Computed values

intermetallic CaAu₂Ga₂ [P4/nmm, No. 129]; DFT-r2SCAN; bulk modulus 85 GPa
CaNd2Os3Si9 [I4mm]; DFT-r2SCAN; bulk modulus 123 GPa
Al1 Cu2 Ga1 Se2 Te2 [C2, No. 5]; HSEsol+SOC; bulk modulus 64 GPa
intermetallic Ni₃Ir₈ [C2/m, No. 12]; DFT-r2SCAN; bulk modulus 326 GPa
barium cobalt phosphide (Ba₂Co₅P₄) [C2/m, No. 12]; DFT-r2SCAN; bulk modulus 90 GPa
B3 Ca4 N6 Na1 [Im3̄m, No. 229]; SG4; bulk modulus 88 GPa
copper gallium aluminum oxide (Cu₄Ga₃AlO₈) [P3̄m1, No. 164]; MACE-MPA-0 (machine-learned potential); bulk modulus 143 GPa
platinum tin telluride (PtSnTe) [Pca2₁, No. 29]; DFT-r2SCAN; bulk modulus 106 GPa
As1 Co1 Sb1 [P2₁/c, No. 14]; r2SCAN+rVV10; bulk modulus 129 GPa
ilmenite-type MnSnO3 [R-3]; r2SCAN+U; bulk modulus 159 GPa; vs measured: MnSnO3 (perovskite structure, Pnma): bulk modulus 196 GPa (powder, isothermal, zero-pressure value from 7-20 GPa data, derivative assumed 4, static compression)
niobium silicide (Nb₅Si₄) [P6₃/mcm, No. 193]; DFT-r2SCAN; bulk modulus 195 GPa
WCr8 [I4/mmm]; DFT-r2SCAN; bulk modulus 124 GPa
antiperovskite La₃AlN [Pm3̄m, No. 221]; DFT-r2SCAN; bulk modulus 69 GPa
huntite-type GdFe₃(BO₃)₄; r2SCAN+U; bulk modulus 181 GPa
K2(HCO3)F·H2O [P21/m]; DFT-r2SCAN; bulk modulus 28 GPa
AuMnS2 [R-3m]; DFT-r2SCAN (remark: doubtful: it relaxed to a cell whose proportions differ from the given one's by over 8%); bulk modulus 72 GPa
intermetallic YSc₅Al₃ [P6₃/mcm, No. 193]; DFT-r2SCAN; bulk modulus 69 GPa
lithium cadmium tin selenide (Li₂CdSnSe₄) [Pna2₁, No. 33]; r2SCAN+rVV10; bulk modulus 34 GPa
intermetallic Sc₃Hf₆Co₈ [I4/mmm, No. 139]; DFT-r2SCAN; bulk modulus 124 GPa
scandium aluminum nitride (ScAlN₂) [Pna2₁, No. 33]; r2SCAN+rVV10; bulk modulus 165 GPa
calcium yttrium silver sulfide (Ca₂YAgS₄) [P2/m, No. 10]; DFT-r2SCAN; bulk modulus 68 GPa
MnP-type NiSi [Pnma, No. 62]; rev-vdW-DF2; bulk modulus 169 GPa; vs measured: bulk modulus 165 GPa (powder, 300 K, synchrotron X-ray diffraction in a diamond anvil cell)
intermetallic ScNiRhPt [Pmmm, No. 47]; DFT-r2SCAN; bulk modulus 189 GPa
Ag2 Cd1 S1 Se3 Sn1 [Amm2, No. 38]; PET-OMAD-S (machine-learned potential); bulk modulus 50 GPa